Simulation summary

| compound | space group | system | method | mean atomic volume [Å³ per atom] | experiment |
|---|---|---|---|---|---|
| Sr2CaWO6 | I4/m | - | r2SCAN | 13.8 | Sr2CaWO6 (P21/c): volume = 13.84 Å³/atom (293 K, diffraction) |
| BaSrAu2 | Amm2 | - | r2SCAN | 31.6 | - |
| C4Nb2SiTa | P3m1, No. 156 | ordered P3m1 structure with 40% unlike-atom pairs | r2SCAN | 13.2 | - |
| HgPb2Sn3Te6 | C2/m, No. 12 | - | r2SCAN | 32.5 | - |
| Co2CuGe2 | P-6m2, No. 187 | - | r2SCAN | 13.2 | - |
| BaCa2S3 | P-3m1, No. 164 | - | PBEsol | 25.3 | - |
| TlCaZrF7 | Cmcm | - | r2SCAN | 16.4 | - |
| InIr5Sc2Si2 | P4/mbm, No. 127 | - | r2SCAN | 15.7 | - |